Computed values

compound  space group  system  theory  remark  result  measured
monoclinic Hf2Se3Te  Pm  atomically thin sheet, 1L  DFT (LDA)  doubtful: it includes the strain energy of another functional's geometry  formation energy -1.13 eV per atom  -
GaCr2C MAX phase  -  Co at the Cr position, sublattice concentration 1/16  DFT-PBEsol  -  substitution energy 0.59 eV  -
monoclinic Ti2AgLi3Cs4Te8  C2  -  PET-MAD-S 1.6 (machine-learned potential)  -  volume 36.5 Å³ per atom  -
orthorhombic Cu2P8Se3Br2  Pbcm  -  r²SCAN+rVV10  -  mean Bader charge (Cu) 0.44 e; mean Bader charge (P) 0.10 e; mean Bader charge (Se) -0.19 e; mean Bader charge (Br) -0.56 e  -
A-site-ordered perovskite Al4Mn3YO12  -  -  r²SCAN+U  -  rms displacement along one axis at 298 K (Y) 0.067 Å; rms displacement along one axis at 298 K (Mn) 0.066 Å; rms displacement along one axis at 298 K (Al) 0.054 Å; rms displacement along one axis at 298 K (O) 0.065 Å  -
tetragonal CuAgY(110) surface  I4mm  7.5 Å thick film  OFR2  -  calculated band gap 0.00 eV  -
monoclinic Al3GaN4  Cm  -1% equibiaxial strain in (001)  optB86b-vdW  -  calculated band gap 3.67 eV  Al0.75Ga0.25N (alloy, wurtzite, P63mc): band gap 5.25 eV (film, 300 K, deep-UV photoluminescence)
Ag2MnSnS4  Pmn21  -  DFT-r2SCAN  -  rms displacement along one axis at 298 K (Ag) 0.184 Å; rms displacement along one axis at 298 K (Mn) 0.134 Å; rms displacement along one axis at 298 K (Sn) 0.115 Å; rms displacement along one axis at 298 K (S) 0.131 Å  -
cubic GaMg2Li  Fm-3m  -  DFT-r2SCAN  -  interband ε2 (3 eV) 14; interband ε2 (5 eV) 2.0  -
tetragonal AlRh2Sc  P4/mmm  -  DFT-r2SCAN  -  states at the Fermi level 0.14 per eV per atom  -
Ti4FeNi  Cmmm  -  DFT (LDA)  doubtful: it includes the strain energy of another functional's geometry  formation energy -0.26 eV per atom  -
tetragonal ZnNb2Ti  P4/mmm  -  DFT-r2SCAN  elastically unstable  elastic constant (C11) 142 GPa; elastic constant (C12) 189 GPa; elastic constant (C13) 118 GPa; elastic constant (C33) 195 GPa; elastic constant (C44) 79.0 GPa; elastic constant (C66) 100 GPa  -
rhombohedral K2Ca2C3O9  R3  -  r²SCAN+rVV10  -  bulk modulus 53 GPa  -
tetragonal GaCuPd4As  P4/mmm  -  DFT-r2SCAN  -  unscreened plasma energy of free electrons 5.22 eV; least unscreened plasma energy over polarisations 4.75 eV; plasmonic quality −ε1/ε2 at 633 nm 0.26; sunlight absorbed by an opaque piece 38 %; daylight through a 10 nm film 25 %; width of hyperbolic range 0.00 eV  -
Ba2BiAs2  Immm  -  r²SCAN+rVV10  -  colour CIELAB (L*) 72; colour CIELAB (a*) 3; colour CIELAB (b*) 2; colour CIELAB (C*) 4  -
rhombohedral Ca3SiO5  -  -  rigid-ion Morse (force field)  -  lowest optical phonon at the zone centre (negative if imaginary) 45.64 cm⁻¹  -
orthorhombic AlZnCu2Sr  Imm2  -  DFT-r2SCAN  -  resistivity times mean free path along worst axis 21.0 ×10⁻¹⁶ Ω m²  -
monoclinic TiZr4S5  C2/m  -  SevenNet-0 (machine-learned potential)  -  shear modulus (Hill average) 38.57 GPa; Young's modulus (Hill average) 103.6 GPa; Poisson's ratio (Hill average) 0.343; longitudinal speed of sound in a polycrystal 5.698 km/s; transverse speed of sound in a polycrystal 2.788 km/s; elastic Debye temperature 348.3 K  -
tetragonal Pd2NbTi3  P4/mmm  -  DFT-r2SCAN  -  field gradient Vzz (Nb) 9.49 ×10²¹ V/m²; field gradient's asymmetry (Nb) 0.00; quadrupole coupling size (Nb) 73.4 MHz; highest NQR line (Nb) 12.2 MHz; field gradient Vzz (Pd) -6.63 ×10²¹ V/m²; field gradient's asymmetry (Pd) 0.00  -
monoclinic ZrO2  -  complex of Hf at the Zr position and C at the O position  DFT-HSE06  shallow levels aren't counted  lowest stable charge -2 e  -
PaCu3  Pmmn  -  DFT-r2SCAN  -  calculated band gap 0.00 eV  -
P3221 SiO2(01-11) on Pmc21 ScAlN2(010) [wurtzite (10-10)], fit 3  -  -  r²SCAN+rVV10  -  shortest distance across 1.72 Å  -
tetragonal PtNbZr2  P4/mmm  -  DFT-r2SCAN  -  states at the Fermi level per eV per atom of its element (Zr 4d) 0.64; states at the Fermi level per eV per atom of its element (Nb 4d) 1.38; states at the Fermi level per eV per atom of its element (Pt 5d) 0.22  -
HfO2  P42/nmc  Nb on Hf's site  r²SCAN with HSE06 band edges  -  emission width at 300 K (hole capture at charge 0) 0.68 eV  -
C6H15NO2  P-1  -  r²SCAN+rVV10  -  mean electron effective mass 1.90 electron masses  -
monoclinic Na2Sb2C2O4F6  C2/c  -  DFT-r2SCAN  -  volume 13.9 Å³ per atom  volume 13.81 Å³/atom (diffraction)
orthorhombic Al2Ba2O5  Imma  -  DFT-r2SCAN  -  powder d 0.00 pm/V; largest d with pump and harmonic polarised alike 0.00 pm/V  -
orthorhombic VBiSr2O6  Cmc21  -  DFT-r2SCAN  -  electrons per atom (filled shells, O 2p) 5.0; band centre from the valence band top (filled shells, O 2p) -2.35 eV  -
RbLaF4  Pnma  -  DFT-r2SCAN  -  rms displacement at 298 K (Rb, a) 0.106 Å; rms displacement at 298 K (Rb, b) 0.138 Å; rms displacement at 298 K (Rb, c) 0.113 Å; rms displacement at 298 K (La, a) 0.081 Å; rms displacement at 298 K (La, b) 0.073 Å; rms displacement at 298 K (La, c) 0.088 Å  -
tetragonal Sn2GaAuBa  I4mm  -  PET-OMat-S (machine-learned potential)  -  lowest optical phonon at the zone centre (negative if imaginary) 46.57 cm⁻¹  -
orthorhombic Mo2C  Pbcn  -  DFT-r2SCAN  -  thermal pressure at 300 K (a) 5.5 MPa/K; thermal pressure at 300 K (b) 4.0 MPa/K; thermal pressure at 300 K (c) 4.7 MPa/K  -
Ca4Mg3  R-3  -  DFT-r2SCAN  -  elastic constant (C11) 49.0 GPa; elastic constant (C12) 15.1 GPa; elastic constant (C13) 9.2 GPa; elastic constant (C33) 54.0 GPa; elastic constant (C44) 10.3 GPa; elastic constant (C14) -5.3 GPa  -